DFT results

## Ga2 Se4 Zn1 (No. 111), conduction electrons
r2SCAN + SOC results
Seebeck coefficient at 300 K (doping 1e+18 per cm³): -264 μV/K
Seebeck coefficient at 300 K (doping 1e+19 per cm³): -102 μV/K
Seebeck coefficient at 300 K (doping 1e+20 per cm³): -54 μV/K

## TlHoS2 (R-3m)
r2SCAN+rVV10 results
remark: 4f moments left out
net moment: 0.00 μB per atom

## Ga5 Rh1 Zr3 (No. 157), neutral Rh self-interstitial, cell size N<sub>atoms</sub> = 27
HISS results
density of states within about 0.4 eV of the Fermi level: 0.275 states/eV per atom

## rhodochrosite (manganous carbonate)
DFT (r2SCAN) results
volume: 10.2 Å³ per atom
observed: volume 10.32 Å³/atom (diffraction)

## BeZnI2Br2 (C2)
rVV10 results
volume: 32.4 Å³ per atom

## Ga1 Hf9 In2 (No. 123)
DFT (r2SCAN) results
states at the Fermi level per eV per atom of its element (Hf 5d): 0.78
states at the Fermi level per eV per atom of its element (In 5s): 0.018
states at the Fermi level per eV per atom of its element (In 5p): 0.23
states at the Fermi level per eV per atom of its element (Ga 4s): 0.020
states at the Fermi level per eV per atom of its element (Ga 4p): 0.23

## ZrTiIn2 (I4/mmm)
DFT (r2SCAN) results
energy of formation: -0.35 eV per atom

## B2 Ta2 V3 (No. 12)
DFT (r2SCAN) results
states at the Fermi level per eV per atom of its element (Ta 5d): 0.57
states at the Fermi level per eV per atom of its element (V 3d): 0.97
states at the Fermi level per eV per atom of its element (B 2p): 0.090